DFT results

r2SCAN, quasi-harmonic to first order, at constant pressure, with the electrons' part, if any gives AlTi3N2 MAX phase a r2SCAN isobaric heat capacity at 300 K of 118.8 J/(mol K).

r2SCAN, quasi-harmonic to first order, at constant pressure, with the electrons' part, if any gives cubic NiS [P213, cubic] a r2SCAN isobaric heat capacity at 300 K of 46.0 J/(mol K). Experiment gives NiS (R3m) a heat capacity of 47.1 J/(mol K) (298.15 K, evaluated compilation).

r2SCAN+rVV10, quasi-harmonic to first order, at constant pressure, with the electrons' part, if any gives La3MgO [Pm-3m] a r2SCAN isobaric heat capacity at 300 K of 122.0 J/(mol K).

r2SCAN+rVV10, quasi-harmonic to first order, at constant pressure, with the electrons' part, if any gives zinc-blende ZnS [F-43m] a r2SCAN isobaric heat capacity at 300 K of 45.2 J/(mol K). When it is measured, the heat capacity is 45.8 J/(mol K) (sphalerite, 293 K).

r2SCAN, quasi-harmonic to first order, at constant pressure, with the electrons' part, if any predicts that rhombohedral CaZr(BO3)2 [R-3, rhombohedral] has a r2SCAN isobaric heat capacity at 300 K of 162 J/(mol K).

r2SCAN, quasi-harmonic to first order, at constant pressure, with the electrons' part, if any predicts that trigonal TiVGaC [P-3m1, trigonal] has a r2SCAN isobaric heat capacity at 300 K of 80.8 J/(mol K).

r2SCAN, quasi-harmonic to first order, at constant pressure, with the electrons' part, if any predicts that rhombohedral CaHf(BO3)2 [R-3, rhombohedral] has a r2SCAN isobaric heat capacity at 300 K of 161 J/(mol K).

r2SCAN, quasi-harmonic to first order, at constant pressure, with the electrons' part, if any predicts that monoclinic LiBa2Fe2N3 [C2/c, monoclinic] has a r2SCAN isobaric heat capacity at 300 K of 168.0 J/(mol K).

r2SCAN, quasi-harmonic to first order, at constant pressure, with the electrons' part, if any gives orthorhombic Cu2SiSe2S [Cmc21, orthorhombic] a r2SCAN isobaric heat capacity at 300 K of 138.6 J/(mol K).

r2SCAN+rVV10, quasi-harmonic to first order, at constant pressure, with the electrons' part, if any predicts that BaZnSbF [P4/nmm] has a r2SCAN isobaric heat capacity at 300 K of 97.6 J/(mol K).

r2SCAN, quasi-harmonic to first order, at constant pressure, with the electrons' part, if any predicts that tetragonal Mn2Fe3Al4 [I4/mmm, tetragonal] has a r2SCAN isobaric heat capacity at 300 K of 206.1 J/(mol K).

r2SCAN, quasi-harmonic to first order, at constant pressure, with the electrons' part, if any gives rhombohedral ScTi4S8 [R-3m, rhombohedral] a r2SCAN isobaric heat capacity at 300 K of 299 J/(mol K).